Calculated properties

When Ti4AuIn3 intermetallic (space group P4/mmm) is calculated with r²SCAN, the hydrostatic bulk modulus is 107 GPa.
When Hf5Ga2C3 (hafnium gallium carbide) (space group R-3m) is calculated with r²SCAN, the length of lattice vector a is 3.282 Å, the c-axis length is 49.63 Å, the crystallographic density Dx is 11.49 g/cm^3, the mean nearest-neighbour distance is 2.390 Å, the shortest Hf–neighbor distance in the first coordination shell is 2.226 Å and the largest Hf–ligand distance in the first coordination shell is 2.346 Å.
When YNi2B2 (space group Fddd) (-1% uniaxial strain along [001]) is calculated with HSE, the density of states within about 0.2 eV of the Fermi energy is 0.334 states/eV per atom, the energy relative to the unstrained structure is 0.547 meV/atom and the applied uniaxial stress (σ > 0 for tension) is -1.503 GPa.
When CoIr (space group I41/amd) is calculated with r²SCAN, the reflectivity at 450 nm is 72 %, the reflectivity at 550 nm is 66 %, the reflectivity at 633 nm is 64 % and the reflectivity at 650 nm is 64 %.
When tetragonal AgO is calculated with HSE, the computed direct band gap is 1.13 eV.
When BaMgZnSi2 (barium magnesium zinc silicide) (space group I-4m2) is calculated with r²SCAN, the bulk modulus is 59 GPa.
We ran PET-OMat-S (machine-learned potential) on CrMoMn2Rh12 (space group I4/mmm) and found that its bulk modulus is 221 GPa.
When the H interstitial in AgZnPO4 (space group P2_1) is calculated with HSE, the (+/-) transition level above the valence band is 3.12 eV and the (+/-) transition level below the conduction band is 0.77 eV.
We ran HSE on KNaZnSe2 (potassium sodium zinc selenide) (space group C2/c) and found that its shortest nearest-neighbor distance is 2.476 Å.
When holes in Hf2Pd2AlBi (space group I-42d) is calculated with HSE06 + SOC, the maximum PF/τ at 300 K is 17 ×10¹⁰ W/(m K² s), the maximum PF/τ at 600 K is 39 ×10¹⁰ W/(m K² s) and the maximum PF/τ at 900 K is 55 ×10¹⁰ W/(m K² s).
When BaPtTeO6 (space group P312) is calculated with DFT-LDA, the hole effective mass mh* harmonically averaged over directions is 3.655 m₀.
When Ba3MgMo2O9 (barium magnesium molybdenum oxide) (space group C2) is calculated with r2SCAN+U, the root mean square displacement (RMSD) of Ba along the crystallographic a axis at 298 K is 0.075 Å, the Ba rms displacement from equilibrium along b, ⟨u_b²⟩^(1/2), at 298 K is 0.076 Å, the 298 K rms displacement ⟨u_c²⟩^(1/2) of barium atoms is 0.075 Å, the root mean square displacement (RMSD) of Mg along the crystallographic a axis at 298 K is 0.075 Å, the Mg rms displacement from equilibrium along b, ⟨u_b²⟩^(1/2), at 298 K is 0.071 Å and the 298 K rms displacement ⟨u_c²⟩^(1/2) of magnesium atoms is 0.073 Å.
When H5As3O10 (space group P-1) is calculated with r2SCAN+rVV10 (remark: has imaginary modes), the lowest phonon frequency ω_min (imaginary shown as negative) is -485 cm^-1, the frequency of the highest phonon mode is 3528 cm^-1 and the maximum longitudinal phonon frequency at the Gamma point is 3528 cm^-1.
We ran r²SCAN on TaReSi (space group Ima2) and found that its G is 124 GPa, its tensile modulus is 324 GPa, its Poisson's ratio (μ) is 0.30, its crystallographic density Dx is 14.7 g/cm^3, its hydrostatic bulk modulus is 271 GPa and its universal elastic anisotropy index is 0.70.
When the 119Sn Mössbauer spectrum of K3Sn5Cl3F10 (space group Cmcm) is calculated with r2SCAN+rVV10, the average isomer shift relative to CaSnO3 or SnO2 is 3.52 mm/s.
When Cs2ZnTe (cesium zinc telluride) (space group Fm-3m) is calculated with r2SCAN+rVV10, the bulk modulus is 14 GPa.
When SrCa2AlN3 (strontium calcium aluminum nitride) (space group P2_1/c) is calculated with r²SCAN, the high-frequency dielectric constant ε∞ is 5.38, the lowest optical phonon frequency at Γ is 75 cm^-1, the frequency of the highest optical mode at the Γ point (LO–TO splitting included) is 709 cm^-1, the lowest polar transverse optical phonon frequency ωTO is 75 cm^-1 and the static birefringence is 0.262.
When BaGa2SiS6 (space group P1) is calculated with HSE, the computed direct band gap is 4.01 eV, the bandgap calculated with spin–orbit coupling (SOC) is 3.88 eV, the crystallographic density Dx is 3.52 g/cm^3 and the formation energy with respect to competing phases is 5 meV/atom. Experimentally, BaGa2SiS6 (alloy, R3) has a band gap of 3.75 eV. Experimentally, BaGa2SiS6 (trigonal, R3) has a band gap of 3.75 eV and a density of 3.622 g/cm³ (calculated from lattice parameters, X-ray).
When CsAl(NH2)4 (space group P4/n) is calculated with r2SCAN+rVV10, the Vzz(Cs) is 5.93 ×10²¹ V/m², the ηQ(Cs) is 0.00, the Cs quadrupolar coupling magnitude is 0.492 MHz, the highest ν_NQR(Cs) is 0.105 MHz, the Vzz(Al) is -0.89 ×10²¹ V/m² and the ηQ(Al) is 0.00.
When FrZnVF6 (francium zinc vanadium fluoride) (space group Imma) is calculated with r2SCAN+U, the E_above_hull is 0.0 meV/atom, the crystallographic density Dx is 5.24 g/cm^3 and the E_form (SOC) is -3.026 eV/atom.
We ran HSE on RbHgGaF6 (rubidium mercury gallium fluoride) (space group P312) and found that its computed energy gap is 5.2 eV.
When Sr3Cu2O4F2 (space group I4/mmm) is calculated with r2SCAN+U, the E_above_hull is 30 meV/atom and the crystallographic density Dx is 5.37 g/cm^3.
We ran DD-RSH-CAM on a F-on-O substitution in monoclinic ZrO2 (space group P2_1/c) (crystallographic site 4e, x/a = 0.43, y/b = 0.17, z/c = 0.66) (remark: further charges may be stable) and found that its emission bandwidth at 300 K for hole capture by a center of charge 0 is 0.64 eV.
We ran r²SCAN on ZrPd8Bi2 (space group P-1) and found that its cell volume per atom is 17 Å3/atom.
We ran rev-vdW-DF2 on Sc2In4Te3S5 (space group Pm) (shear strain of +1.5% between the [100] and [010] directions) and found that its density of states within about 0.4 eV of the Fermi energy is 0.332 states/eV per atom, its energy relative to the unstrained structure is 0.367 meV/atom and its shear stress τ is 0.283 GPa.
We ran r²SCAN on CrU2N3 (chromium uranium nitride) (space group Immm) and found that its highest spin moment in any atom-centred sphere is 1.91 μ_B.
We ran r²SCAN on CuMgAs2O7 (space group P21/c) and found that its nearest-neighbour As–O distance is 1.65 Å, its nearest-neighbour Cu–O distance is 1.93 Å and its nearest-neighbour Mg–O distance is 2.02 Å.
We ran r²SCAN on BaCa2Al9 intermetallic (space group R-3m) and found that its imaginary part of the interband dielectric function at 0.5 eV is 127, its imaginary part of the interband dielectric function at 0.75 eV is 85, its imaginary part of the interband dielectric function at 1 eV is 49, its imaginary part of the interband dielectric function at 1.25 eV is 42, its imaginary part of the interband dielectric function at 1.5 eV is 32 and its imaginary part of the interband dielectric function at 2 eV is 22.
We ran r2SCAN with HSE06 band edges on OsO2 on GaP(110) (remark: this method failed its lab check) and found that its n-type Schottky barrier is 1.10 eV and its p-type Schottky barrier is 1.14 eV.
When Ti4O3F9 (space group C2) is calculated with r2SCAN+U, the Nv at 300 K is 1.1e+20 cm⁻³.
We ran DFT-LDA on a (11-20) slab of InGa4P5 (indium gallium phosphide) (space group R3m) (5.9-Å-thick slab) and found that its surface ionization energy is 5.6 eV.
When Ca3In2(SeO3)6 (space group R-3c) is calculated with r2SCAN shifted to the HSE06 gap, the RI (long-wavelength limit) is 1.82, the high-frequency dielectric constant ε∞ is 3.30, the n(589 nm) is 1.85, the birefringence in the long-wavelength limit is 0.106, the birefringence (λ = 589 nm) is 0.114 and the Abbe number (νd) is 38.